{"compound": "Zr2Ni", "space_group": "C2/m", "method": "r²SCAN", "volume per atom [A^3/atom]": 18.8, "measured": "Zr2Ni (I4/mcm): volume 18.32 Å³/atom (diffraction)"}
{"compound": "Y4ScIr5", "space_group": "P4/mmm", "method": "r²SCAN", "volume per atom [A^3/atom]": 19.2}
{"compound": "PbNS3", "space_group": "R-3", "method": "rev-vdW-DF2", "volume per atom [A^3/atom]": 20.5}
{"compound": "Tl3CeTe3", "space_group": "P21/m", "method": "r²SCAN+rVV10", "volume per atom [A^3/atom]": 37.9}
{"compound": "Ta2MoWC3", "space_group": "R3m", "method": "r²SCAN", "volume per atom [A^3/atom]": 11.8}
{"compound": "ordered Ta0.5Nb0.5S2", "space_group": "P-3m1", "system": "(4+4) SL", "method": "HSE06+D3(BJ)", "volume per atom [A^3/atom]": 17.9}
{"compound": "PuHSe", "space_group": "P-6m2", "method": "r²SCAN", "volume per atom [A^3/atom]": 17.8}
{"compound": "Ba2InPO6", "space_group": "Fm-3m", "method": "LDA", "volume per atom [A^3/atom]": 11.9}
{"compound": "BiSe2", "space_group": "R-3m", "method": "HSE06+D3(BJ)", "volume per atom [A^3/atom]": 25.6}
{"compound": "Rh2PdSn4", "space_group": "C2/m", "method": "r²SCAN", "volume per atom [A^3/atom]": 20.4}
{"compound": "Mn4Co2GaSi", "space_group": "P-4m2", "system": "+2.4% equibiaxial strain in (001)", "method": "GGA-PBEsol", "remark": "doubtful", "volume per atom [A^3/atom]": 11.2}
{"compound": "K2Hg2PtCl8", "space_group": "C2/m", "method": "r²SCAN+rVV10", "volume per atom [A^3/atom]": 25.9}